Simulation summary

LDA predicts that pyrite LiO$_2$ (5 GPa) has a volume of 8.0 Å³/atom. As measured, LiO2 (Fm-3m) at ambient pressure has a volume of 8.59 Å³/atom (diffraction).

r2SCAN predicts that Zn$_2$SrF$_6$ (C2/m, No. 12) has a volume of 14.6 Å³/atom.

PET-OMAD-S+D3(BJ) (machine-learned potential) predicts that ordered InP$_{0.2}$As$_{0.8}$ (R3m, No. 160) has a volume of 26.8 Å³/atom.

r2SCAN gives In$_3$AgCu$_2$ (P$\bar{4}$m2, No. 115) a volume of 18.7 Å³/atom.

r2SCAN gives Al$_3$Pm$_8$N$_6$ (P2/m, No. 10) a volume of 18.7 Å³/atom.

r2SCAN+rVV10 gives AgNiTi$_4$ (Cmmm, No. 65) a volume of 15.7 Å³/atom.

r2SCAN predicts that SnNb$_5$Ta$_2$ (I4/mmm, No. 139) has a volume of 18.5 Å³/atom.

PBEsol predicts that IrRu$_2$ (P$\bar{6}$m2, No. 187) has a volume of 13.6 Å³/atom.

r2SCAN predicts that Pt$_4$Ho (Cmmm, No. 65) has a volume of 16.7 Å³/atom.

GFN1-xTB (tight binding) predicts that the indium gallium aluminum phosphide In$_2$GaAlP$_4$ (R3m, rhombohedral) has a volume of 23.9 Å³/atom.

PET-MAD-S 1.6 (machine-learned potential) predicts that Ag2Au2SnPbO4 (C2) (-0.5% biaxial strain in the (001) plane) has a volume of 17.2 Å³/atom.

r2SCAN+rVV10 predicts that Cu$_2$Tl$_2$GeTe$_4$ (Fmm2, No. 42) has a volume of 27.2 Å³/atom.

GFN1-xTB (tight binding) gives laitakarite (Bi$_4$Se$_3$) (uniaxial strain ε = -4.5% along [1$\bar{1}$00]) a volume of 27.2 Å³/atom. In experiments on unstrained Bi4Se3 (R-3m), the volume is 30.08 Å³/atom (diffraction).

MACE-MPA-0 (machine-learned potential) gives Co$_4$Lu$_3$YC$_4$ (I$\bar{4}$2m, No. 121) a volume of 14.4 Å³/atom.

PET-OMAD-S (machine-learned potential) predicts that RuAl2 (I4/mmm) has a volume of 13.7 Å³/atom.

HSE06 predicts that Al$_2$Ru$_4$WTi (P4/mmm, No. 123) has a volume of 13.8 Å³/atom.